Simulation summary

1. hexagonal CuV$_{6}$TeSe in P$\bar{6}$, hexagonal: r²SCAN+SOC computed bandgap 0.0 eV
2. tetragonal V-Cr-Ga compound VCr$_{2}$Ga in P4$_{2}$/mmc, tetragonal: HSE06 hybrid DFT computed bandgap 0.0 eV
3. monoclinic SnHgAg$_{2}$S$_{2}$Te$_{2}$ in C2, monoclinic: GW (G0W0 from r²SCAN) computed bandgap 0.4 eV
4. monoclinic LiMoO$_{6}$As in P2$_{1}$, monoclinic: HSE06 hybrid DFT computed bandgap 4.0 eV
5. trigonal hafnium manganese antimonide (HfMnSb$_{2}$) in P$\bar{3}$m1, trigonal: r2SCAN meta-GGA computed bandgap 0.0 eV
6. cubic strontium hexaboride in Pm$\bar{3}$m, cubic, r2SCAN-optimized structure: HISS computed bandgap 0.6 eV [measured: band gap 1.0 eV (cubic hexaboride (CaB6 type), 20 K, ARPES)]
7. 8H-silicon carbide, P = 5 GPa: MGGAC computed bandgap 2.5 eV [measured: SiC (8-layer polytype, P63mc) at ambient pressure: band gap 2.8 eV (optical)]
8. SiH4 in I-43m, -0.8% biaxial strain in the (111) plane: revPBE0 computed bandgap 9.1 eV
9. monoclinic rubidium indium sulfide (RbIn$_{5}$S$_{8}$) in C2/m, monoclinic: HSE06 hybrid DFT computed bandgap 2.4 eV
10. cubic copper vanadium sulfide (CuV$_{2}$S$_{4}$) in F$\bar{4}$3m, cubic: HSE06 hybrid DFT computed bandgap 0.0 eV [measured: CuV2S4 (spinel, Fd-3m): band gap 0 eV (a metal, no gap)]
11. hexagonal zirconium nickel phosphide (ZrNiP) in P6$_{3}$/mmc, hexagonal: r2SCAN meta-GGA computed bandgap 0.0 eV
12. monoclinic lithium barium indium oxide (LiBaInO$_{3}$) in P2$_{1}$/m, monoclinic: HSE06 hybrid DFT computed bandgap 4.3 eV
13. tetragonal Ti-Fe-Al compound Ti$_{2}$FeAl$_{2}$ in I4$_{1}$/amd, tetragonal: r2SCAN meta-GGA computed bandgap 0.0 eV
14. monoclinic Sr-Ga-Al compound Sr$_{8}$Ga$_{2}$Al in C2/m, monoclinic: r2SCAN meta-GGA computed bandgap 0.0 eV
15. beta-SnS in Cmcm: HSE06 hybrid DFT computed bandgap 0.7 eV [measured: SnS (orthorhombic (GeS-type, Pnma)): band gap 1.09 eV (single crystal, 300 K, optical absorption)]
16. C10H6Cl2N2S2 in P-1: DD-r²SCANH computed bandgap 4.5 eV